We ran DFT (r2SCAN) on an Au-for-Mn substitution in Na2PbMnCl6 (R3) (1 out of 4) and found that its a is 6.921 Å, its average bond length at the dopant site (6 nearest neighbors) is 2.615 Å and its ΔV/V (per-atom volumes) is 0.639 %.
We ran DFT (r2SCAN) on LiCa2RuO6 (I4/m) and found that its a is 5.275 Å, its unit cell dimension c is 7.896 Å, its volumetric mass density is 4.296 g cm⁻³, its nearest-neighbor distance averaged over all atoms is 1.991 Å, its shortest center-to-vertex distance in the Ca coordination polyhedron is 2.399 Å and its longest Ca–neighbour distance in the first coordination sphere is 2.638 Å.
We ran optB88-vdW on RbBi2 (Fd-3m) and found that its a is 9.617 Å. When it is measured, a = 9.609 Å (C15).
We ran DFT (r2SCAN) on Pd2CuGa (P4/mmm) and found that its a is 3.983 Å, its unit cell dimension c is 3.466 Å, its volumetric mass density is 10.45 g cm⁻³, its nearest-neighbor distance averaged over all atoms is 2.640 Å, its shortest center-to-vertex distance in the Pd coordination polyhedron is 2.640 Å and its longest Pd–neighbour distance in the first coordination sphere is 2.817 Å.
We ran DFT (r2SCAN) on NiPdZn10 (Imm2) and found that its a is 8.143 Å, its unit cell dimension b is 8.517 Å, its unit cell dimension c is 4.667 Å, its volumetric mass density is 8.401 g cm⁻³ and its nearest-neighbor distance averaged over all atoms is 2.599 Å.
When FeSi-type OsSi (P213) is calculated with MS2, the a is 4.733 Å. In the lab, OsSi (P213) shows a = 4.728 Å (powder).
We ran DFT (r2SCAN) on K2HgSnSe4 (I-42m) (1 GPa) and found that its a is 7.994 Å, its unit cell dimension c is 6.989 Å, its volumetric mass density is 5.305 g cm⁻³, its nearest-neighbor distance averaged over all atoms is 2.775 Å, its shortest center-to-vertex distance in the Se coordination polyhedron is 2.550 Å and its longest Se–neighbour distance in the first coordination sphere is 2.722 Å. As measured, K2HgSnSe4 (tetragonal) at ambient pressure has a density of 5.237 g/cm³ (calculated from X-ray cell). As measured, K2HgSnSe4 (I-42m) at ambient pressure has a = 8.068, c = 6.95 Å (diffraction).
We ran DFT (r2SCAN) on SrCu2O2 (Fddd) and found that its a is 7.717 Å, its unit cell dimension b is 7.718 Å and its unit cell dimension c is 9.845 Å.
We ran hybrid DFT (HSE06) on Ca3GeO (Imma) (+2.25% equibiaxial strain in (001)) and found that its a is 6.816 Å, its unit cell dimension b is 9.641 Å, its unit cell dimension c is 6.626 Å, its volumetric mass density is 3.186 g cm⁻³, its nearest-neighbor distance averaged over all atoms is 2.537 Å and its shortest center-to-vertex distance in the O coordination polyhedron is 2.383 Å. Measurements on Ca3GeO (Imma) find a = 6.676, b = 9.441, c = 6.676 Å (single crystal, 100 K, single-crystal XRD, on the paper's own axes).
When Heusler VRu2Ga is calculated with DFT (r2SCAN), the a is 5.980 Å, the volumetric mass density is 10.03 g cm⁻³ and the nearest-neighbor distance averaged over all atoms is 2.589 Å. Experimentally, VRu2Ga (Fm-3m) has a = 5.994 Å (powder X-ray diffraction).
When In2Ga3As3Sb2 (R3m) (uniaxial strain ∥ [0001]: +1.5%) is calculated with DFT (r2SCAN), the a is 4.252 Å, the unit cell dimension c is 53.27 Å, the volumetric mass density is 5.418 g cm⁻³, the nearest-neighbor distance averaged over all atoms is 2.573 Å, the shortest center-to-vertex distance in the Sb coordination polyhedron is 2.635 Å and the longest Sb–neighbour distance in the first coordination sphere is 2.828 Å.
When Hg2Zn3S2Te3 (R3m) (+1% equibiaxial strain in (10-10)) is calculated with DFT (r2SCAN), the a is 4.239 Å, the unit cell dimension c is 52.88 Å, the volumetric mass density is 6.262 g cm⁻³, the nearest-neighbor distance averaged over all atoms is 2.511 Å, the shortest center-to-vertex distance in the Te coordination polyhedron is 2.630 Å and the longest Te–neighbour distance in the first coordination sphere is 2.820 Å.
We ran DFT (r2SCAN) on HfPdAgAl (F-43m) (20 GPa) and found that its a is 6.245 Å, its volumetric mass density is 11.45 g cm⁻³, its nearest-neighbor distance averaged over all atoms is 2.704 Å, its shortest center-to-vertex distance in the Hf coordination polyhedron is 2.704 Å, its longest Hf–neighbour distance in the first coordination sphere is 2.704 Å and its relative volume variation is -9.925 %.
When In5GaAl2O12 (P1) is calculated with DFT (r2SCAN), the a is 6.094 Å, the unit cell dimension b is 6.118 Å, the unit cell dimension c is 6.148 Å, the volumetric mass density is 6.451 g cm⁻³, the nearest-neighbor distance averaged over all atoms is 1.969 Å and the shortest center-to-vertex distance in the O coordination polyhedron is 1.890 Å.
We ran DFT (r2SCAN) on Rh3NiGa2 (P-3m1) (-1% uniaxial strain along [1-100]) and found that its a is 4.181 Å, its unit cell dimension c is 5.167 Å, its volumetric mass density is 10.68 g cm⁻³, its nearest-neighbor distance averaged over all atoms is 2.545 Å, its shortest center-to-vertex distance in the Rh coordination polyhedron is 2.530 Å and its longest Rh–neighbour distance in the first coordination sphere is 3.006 Å.
We ran hybrid DFT (HSE06) on Cd8S3Se3Te2 (Pm) and found that its a is 6.124 Å, its unit cell dimension b is 8.711 Å and its unit cell dimension c is 8.710 Å.